DFT results

tetragonal Ba2CrS2Br2 (I4/mmm, tetragonal) | r²SCAN+rVV10 | hole effective mass in the heaviest direction 7.54 m_e | splitting between the top two valence bands at the VBM 0.31 eV | smallest vertical gap to the next band up among states near the conduction band edge 1.01 eV | closest approach in energy of the top valence band to the next lower band around the VBM 0.18 eV
trigonal Lu2H2OI2 (P3m1, trigonal) | r²SCAN+D3 | density 7.80 g/cm3 | energy above the lowest-energy combination of other phases 27 meV atom⁻¹
rhombohedral AlRhO3 (R3c, rhombohedral), temperature: 300, grain: 20 | Boltzmann equation in PET-MAD, on a structure that the potential relaxed and DFT didn't | κ_C/(κ_P + κ_C) at room temperature (phonon BTE, ML potential) 1 % | MLIP-BTE ratio of four-phonon to total scattering for heat-conducting modes at room temperature 2 % | cutoff MFP giving half of the total lattice thermal conductivity at room temperature by the BTE with a machine-learned force field 93.4 nm | orientationally averaged lattice thermal conductivity κ_lat with grain-boundary scattering (d = 20 nm, T = 300 K, ML potential, BTE) 8.5 W/m-K
antifluorite Li2S, at 1.5 GPa | HSE06 | theoretical minimum vertical band gap 5.661 eV
monoclinic Li2Cu2F7 (Cc, monoclinic) | r2SCAN | net magnetization 0.00 μ_B/atom
WS2–50% WSe2 solid solution with 10^20.66 cm⁻³ Nb doping, grown at 650 °C (anion share 0.7) | VASP (PBEsol with hybrid band edges) | log₁₀ of the free-hole density n_h in cm⁻³ 20.66 | log10 dopant solubility [cm^-3] 20.32 | supersaturation expressed as a chemical potential difference 0.238 eV
tetragonal NbCoBC (P4/nmm, tetragonal) | PBE | density 7.38 g/cm3 | energy above the lowest-energy combination of other phases 190 meV atom⁻¹ | energy of cohesion 6.82 eV/atom | N(E_F) 0.58 per eV per atom
trigonal Th2CCl2 (P-3m1, trigonal) | r²SCAN+rVV10 | atomic volume 24.2 Å3/atom
Ti3Fe4Sb3 (P3m1) | r2SCAN (remark: the magnetic order is undecided) | maximum atomic magnetic moment μ_max 1.75 μ_B | μ_0M 0.00 T | absolute spin polarisation at the Fermi level 0.0 % | magnetic energy difference ΔE = E_other − E_FM (lowest-energy other order) -14 meV per magnetic atom
monoclinic ordered In0.5Al0.5S (C2/c, monoclinic) | PBE | net magnetization 0.00 μ_B/atom
rhombohedral KCrO2 (R-3m, rhombohedral) | r²SCAN+U | atomic volume 12.0 Å3/atom; vs observed: volume 11.97 Å³/atom (diffraction)
SrCa2PN (Pnma) | r2SCAN | formation enthalpy -1.16 eV/atom
Sr2LuSbO6 (P21/c) | DD-r²SCANH with spin-orbit coupling | offset of the lowest direct gap above the band gap computed with DD-r²SCANH 0.17 eV
tetragonal LuBi2O4Cl (P4/mmm, tetragonal) | r²SCAN+rVV10 | formation enthalpy -2.28 eV/atom
hcp Sr | PBEsol (remark: without LO-TO splitting) | ω_max(Γ) 95 cm⁻¹
NaLi3SiO4 (I41/a) | r2SCAN | density 2.49 g/cm3 | energy above the lowest-energy combination of other phases -29 meV atom⁻¹ | energy of cohesion 4.94 eV/atom
Sr2C6P (P-6m2) | r²SCAN+rVV10 | hyperbolic window width ΔE 1.15 eV | metric chroma (C*) 8 | CIELAB L* 48 | color coordinate a* 7 | CIE b* 1 | minimum plasma energy over polarizations 0.97 eV
Y2Hg3Pb3 (Pmmm) | r2SCAN | formation enthalpy -0.41 eV/atom
tetragonal AcTeI (P4/nmm, tetragonal) | r²SCAN+rVV10 | density 7.24 g/cm3 | energy above the lowest-energy combination of other phases 106 meV atom⁻¹ | energy of cohesion 4.38 eV/atom
Ba2ZnI4F2 (P-4m2) | r2SCAN | net magnetization 0.00 μ_B/atom
B2CSe (R3m), sheet, 2 layers | PBE (remark: doubtful) | conduction band minimum below the vacuum level 3.41 eV
LiBC (P63/mmc), at 6 GPa | PBEsol | atomic volume 7.2 Å3/atom
CsMoO2F3 (Imma) | HSE06 | formation enthalpy -2.55 eV/atom
tetragonal Cs4AuSbCl10 (I4/mmm, tetragonal) | r²SCAN+rVV10 | atomic volume 34.8 Å3/atom
BiCl (C2/m) | r²SCAN+D4 | formation enthalpy -0.78 eV/atom; vs observed: BiCl (phase not stated): formation enthalpy -0.676 eV/atom (single crystal, 298 K)
monoclinic RbNa2HoBr6 (C2, monoclinic) | r²SCAN+rVV10 | density 3.57 g/cm3 | energy above the lowest-energy combination of other phases 21 meV atom⁻¹
chrysoberyl (BeAl2O4) | HSE06 | theoretical E_g 8.33 eV; vs observed: band gap 9.0 eV (approximate value)
orthorhombic CsVTeO6 (Ima2, orthorhombic) | r²SCAN+U | formation enthalpy -1.88 eV/atom
Ta (Im-3m) | PBEsol | near-Fermi-level density of states (DOS, window half-width ≈ 0.4 eV) 1.278 states/eV per atom | arithmetic mean of the Voigt and Reuss shear moduli 72.79 GPa | aggregate Young's modulus Y (VRH) 195.8 GPa | elastic constant C11 294.0 GPa | elastic constant C12 169.1 GPa | elastic constant C44 80.61 GPa; vs observed: shear modulus 69.2 GPa (bcc, polycrystal, 298 K), Young's modulus 186 GPa (wire), C11 260.9 GPa (single crystal, 298 K), C12 160.9 GPa (bcc, 298 K), C44 82.49 GPa (bcc, single crystal, 300 K, adiabatic)
trigonal BeZn2S3 (P3m1, trigonal), +1% (10-10) biaxial strain | B3LYP | theoretical minimum vertical band gap 4.361 eV
monoclinic Li4ThGeN4 (P21/m, monoclinic) | r2SCAN | theoretical E_g 2.08 eV
Cr3Si-type Mo3Be | PBE | incompressibility 228 GPa